Calculations on SrCr$_{10}$O$_{15}$ (Cmce) with r²SCAN+U yield a magnetic moment of 0.00 μB/atom.
Calculations on positive charge carriers (holes) in Mg$_{4}$ZrN$_{4}$ (P-1) with HSE06 + SOC yield a maximum S²σ/τ at 300 K of 9.6 ×10¹⁰ W/(m K² s), a maximum S²σ/τ at 600 K of 15 ×10¹⁰ W/(m K² s) and a maximum S²σ/τ at 900 K of 18 ×10¹⁰ W/(m K² s).
With r²SCAN with HSE06 band edges, we obtain for interstitial Sc in ScTaO4 (Pnc2) (remark: further charges may be stable) a full width at half maximum of the emission band at 300 K for hole capture at charge +2 of 0.51 eV.
Calculations on Cu$_{2}$FeGeS$_{4}$ (I-4) with r2SCAN yield a G of 35.2 GPa, a Young's modulus E of 92.3 GPa, a negative ratio of transverse to axial strain of 0.31, a mass density of 4.32 g/cm^3, a modulus of hydrostatic compression of 81.1 GPa and a Ranganathan–Ostoja-Starzewski anisotropy index of 0.87. Measurements on Cu2FeGeS4 (tetragonal, I-42m) find a density of 4.25 g/cm³ (experimental density).
With PBEsol, we obtain for the (10-11) surface plane of MgNi$_{6}$Ge$_{6}$ (P6/mmm) (3.8 Å thick film) a surface energy σ of 1.31 J m⁻².
With r²SCAN+rVV10, we obtain for Na4PuSb3Te8 (R-3m) a Pu-site μ$_{spin}$ magnitude (incl. SOC) of 4.77 Bohr magnetons.
Calculations on YSc$_{2}$MgZn$_{4}$ (R-3m) with r2SCAN yield a λ at the reflectance dip of 410 nm and a reflectivity at the dip of 48 %.
With r2SCAN, we obtain for hafnium oxysulfide (P2$_{1}$3) (remark: without LO-TO splitting) a maximum zone-center phonon frequency (no LO-TO splitting) of 597 1/cm.
Calculations on BaPt$_{3}$Si (P4mm) with r2SCAN yield an electrical resistivity due to phonon scattering at 300 K in the direction of highest conductivity, calculated with r²SCAN of 12.40 μΩ cm, a ratio of the largest to the smallest principal resistivity calculated with r2SCAN of 1.22, a ρ$_{ph}$(77 K) from Ziman's formula with r2SCAN of 2.76 μΩ cm, a r2SCAN relative temperature coefficient of the electron-phonon resistivity, d(ln ρ)/dT, at 300 K of 0.357 % per K, an electron transport lifetime τ$_{tr}$ at 300 K (Drude model, r2SCAN) of 30.5 fs and a Drude plasma frequency calculated with r2SCAN of 3.37 eV.
Calculations on WMoSe$_{3}$S (P3m1) with r²SCAN+rVV10 shifted to the HSE06 gap yield a theoretical absorption onset relative to the band gap of 0.87 eV, a threshold energy for direct absorption of 10 per micrometer of 2.07 eV, an α$_{direct}$ at λ = 589 nm of 11 per μm and a limiting efficiency of a 0.5-micrometre-thick solar cell based on the direct absorption spectrum of 12.0 %.
With MS1, we obtain for neutral antisite Ge on the Pd sublattice (GePd) (site 3 of 3) in RuPd$_{5}$GeSi$_{2}$ (Amm2) (36-site supercell) a near-Fermi-level density of states (DOS, window half-width ≈ 0.4 eV) of 0.349 states/eV per atom.
With r²SCAN+U, we obtain for Zn(VO)$_{2}$(PO$_{4}$)$_{2}$ (Fdd2) an O 2p PDOS per atom integrated over occupied states of 5.0 and a DOS-weighted average of E − E$_{VBM}$ over occupied O 2p states of -3.87 eV.
Calculations on Sc$_{2}$ZrMoO$_{8}$ (Cmmm) with r2SCAN yield a conduction-band effective mass along c of 0.92 m_0, an electron effective mass m$_{e}$* along the b direction of 1.4 m_0 and an electron mass parallel to the a-axis of 48 m_0.
Calculations on Ba$_{2}$FePtO$_{6}$ (Fm-3m) with r²SCAN+U yield an elastic stiffness constant C$_{11}$ of 255 GPa, an elastic stiffness constant C$_{12}$ of 116 GPa and an elastic stiffness constant C$_{44}$ of 96.3 GPa.
Calculations on In on the Sn site (InSn) in Mg$_{3}$HfSn$_{4}$I$_{18}$ (C2) with r²SCAN+rVV10, against HSE06's band edges (remark: relaxed again to a c axis 10% shorter than its try's) yield a deepest defect transition level, from the nearer of the VBM and CBM of 1.01 eV, a donor ionization energy of 1.28 eV and an acceptor ionization energy of 1.01 eV.
With r2SCAN, we obtain for Ge(TeO$_{3}$)$_{2}$ (P2$_{1}$/c) an EFG tensor eigenvalue V$_{zz}$ for Ge of 1.66 ×10²¹ V/m², an EFG asymmetry parameter η at the Ge site of 0.56, a magnitude of the Ge quadrupole coupling constant of 7.89 MHz, a max. NQR freq. (Ge) of 1.28 MHz, an EFG tensor eigenvalue V$_{zz}$ for Te of -45.5 ×10²¹ V/m² and an EFG asymmetry parameter η at the Te site of 0.15.
Calculations on ZnSnSb$_{2}$(100) (I-42d) on CuInTe$_{2}$(001) (I-42d), lattice match 2 with r²SCAN+rVV10 with dielectric-dependent hybrid r²SCAN band edges (remark: not checked against measurements) yield a VBO (film relative to the substrate) of 0.11 eV and a CBO (film relative to the substrate) of -0.35 eV.
Calculations on GaTiI$_{4}$ (C2/m) with r²SCAN+U+rVV10 yield a CBM effective mass of 4.10 m_0.
With r2SCAN, we obtain for LiZn$_{2}$AlSe$_{4}$ (I-42m) a max. principal κ$_{L}$ (300 K, BTE, r2SCAN) of 11.46 W/mK and a r2SCAN isotope effect P = (κ$_{pure}$ − κ$_{nat}$)/κ$_{nat}$ on the lattice thermal conductivity at 300 K of 5.31 %.
Calculations on BaCaPd$_{2}$Al$_{4}$ (Amm2) with r2SCAN yield a G of 31.9 GPa, a Young's modulus E of 80.2 GPa, a negative ratio of transverse to axial strain of 0.26, a mass density of 4.56 g/cm^3, a modulus of hydrostatic compression of 50.6 GPa and a Ranganathan–Ostoja-Starzewski anisotropy index of 0.90.
Calculations on P21/m TiS3(001) on P42/mnm MgF2(100) with r²SCAN+rVV10 with HSE06 band edges yield a VBO (film relative to the substrate) of 5.86 eV and a CBO (film relative to the substrate) of -2.69 eV.
With r2SCAN, we obtain for Co2FeSi (P4/mmm) a local magnetic moment on Co of 1.47 Bohr magnetons, a local magnetic moment on Fe of 3.16 Bohr magnetons and a local magnetic moment on Si of -0.04 Bohr magnetons. In the lab, Co2FeSi (L2_1 full Heusler, Fm-3m) shows an ordered moment of 1.2 μB (for Co, 300 K, XMCD at L2) and an ordered moment of 2.6 μB (for Fe, 300 K, XMCD at L2).
With r2SCAN, we obtain for ZnGa$_{3}$Al (P-1) an average QTAIM atomic volume of Zn of 16.1 Å³, an average QTAIM atomic volume of Ga of 19.0 Å³ and an average QTAIM atomic volume of Al of 12.9 Å³.
With r²SCAN+rVV10 with HSE06 band edges, we obtain for substitutional Se (SeTe) in trigonal tellurium (P3$_{1}$21) (optimal growth conditions for forming the defect) a formation energy with the Fermi level at midgap of 0.04 eV.